Simulation summary

formula	space group	method	remark	result	measured
BiCdWO4(AsO4)	I-4	hybrid DFT (HSE06)	-	computed Eg (direct) 4.45 eV; computed Eg^SOC 3.77 eV; ρ 7.82 g/cm3; decomposition energy ΔEd (compound minus competing phases) 32 meV per atom	-
LiSbS2	Pmn2_1, orthorhombic	hybrid DFT (HSE06)	-	computed Eg (direct) 1.03 eV; ρ 3.32 g/cm3	-
Pb2HfTiO6	I4mm	hybrid DFT (HSE06)	-	computed Eg (direct) 3.90 eV; ρ 9.14 g/cm3; decomposition energy ΔEd (compound minus competing phases) 40 meV per atom	-
lithium lanthanum telluride (LiLaTe2)	R-3m, rhombohedral	hybrid DFT (HSE06)	-	computed Eg (direct) 2.68 eV	-
double perovskite Y2CoMnO6	-	r2SCAN+U+rVV10	-	computed Eg (direct) 2.10 eV	-
Sr2Pt5O12	P-1	r2SCAN+rVV10	-	computed Eg (direct) 1.52 eV	-
Th(AsO4)Cl	P4/nmm, tetragonal	hybrid DFT (HSE06)	-	computed Eg (direct) 6.54 eV	-
silver lead oxide (Ag2Pb2O3)	P-1, triclinic	hybrid DFT (HSE06)	-	computed Eg (direct) 1.45 eV	-
KSbS2	Pna2_1, orthorhombic	HSE06+D3	-	computed Eg (direct) 3.00 eV; ρ 3.42 g/cm3; decomposition energy ΔEd (compound minus competing phases) 39 meV per atom	KSbS2 (C2/c): band gap 1.67 eV (polycrystal, 300 K, database entry flagged as not calculated), density 3.19 g/cm³ (direct density measurement)
La4PoO4Se	P4/mmm, tetragonal	hybrid DFT (HSE06)	-	computed Eg (direct) 2.41 eV	-
vacancy-ordered double perovskite Rb2PdCl6	-	r2SCAN+rVV10	-	computed Eg (direct) 1.35 eV	-
calcite-type InBO3	-	hybrid DFT (HSE06)	-	computed Eg (direct) 5.28 eV	-
In2ZrBr6	I4/m	hybrid DFT (HSE06)	-	computed Eg (direct) 3.24 eV	-
KMgAs	P4/nmm	hybrid DFT (HSE06)	-	computed Eg (direct) 1.98 eV	-
cesium iron gallium sulfide (Cs2FeGaS4)	C2, monoclinic	hybrid DFT (HSE06)	-	computed Eg (direct) 2.96 eV	-
K2Ba2OTe2	I4/mmm, tetragonal	hybrid DFT (HSE06)	-	computed Eg (direct) 3.27 eV	-
hexagonal GeSb4Te7	-	hybrid DFT (HSE06)	-	computed Eg (direct) 0.59 eV	-
CuAlAsI	Pmm2	hybrid DFT (HSE06)	-	computed Eg (direct) 1.18 eV; ρ 4.59 g/cm3; decomposition energy ΔEd (compound minus competing phases) 219 meV per atom	-
SrBrCl	P4/nmm, tetragonal	hybrid DFT (HSE06)	-	computed Eg (direct) 5.69 eV	-
lithium thallium bromide (LiTl3Br6)	Fm-3m, cubic	hybrid DFT (HSE06)	-	computed Eg (direct) 1.62 eV	-
LiErMg3O5	Imm2	hybrid DFT (HSE06)	4f levels left out	computed Eg (direct) 5.90 eV	-
sodium lithium silver telluride (Na2LiAgTe2)	Ibam, orthorhombic	r2SCAN+rVV10	-	computed Eg (direct) 1.95 eV	-
Cd3In2O6	C2/m	DFT (r2SCAN)	-	computed Eg (direct) 0.99 eV	-
silver rhodium fluoride (AgRhF4)	P2/m, monoclinic	hybrid DFT (HSE06)	-	computed Eg (direct) 2.95 eV	-
silver hafnium selenide (Ag2HfSe3)	C2/m, monoclinic	hybrid DFT (HSE06)	-	computed Eg (direct) 1.38 eV	-
LiBaLaWO6	P1	hybrid DFT (HSE06)	-	computed Eg (direct) 4.74 eV; computed Eg^SOC 4.67 eV; ρ 7.16 g/cm3; decomposition energy ΔEd (compound minus competing phases) 27 meV per atom	-
cesium lead fluoride (Cs2PbF6)	P-31m, trigonal	HSEsol	-	computed Eg (direct) 5.99 eV; ρ 4.73 g/cm3; decomposition energy ΔEd (compound minus competing phases) 43 meV per atom	-
Ba2HgAs2	Cmce	hybrid DFT (HSE06)	-	computed Eg (direct) 1.12 eV	-
SiH2	Pnma	hybrid DFT (HSE06)	-	computed Eg (direct) 3.89 eV	-
CsRbPa2Se6	P21/m	hybrid DFT (HSE06)	-	computed Eg (direct) 2.35 eV	-
HgBO2	C2, monoclinic	hybrid DFT (HSE06)	-	computed Eg (direct) 4.21 eV; ρ 5.65 g/cm3	-
Ca3O2(OH)2	R-3m, rhombohedral	hybrid DFT (HSE06)	-	computed Eg (direct) 5.94 eV	-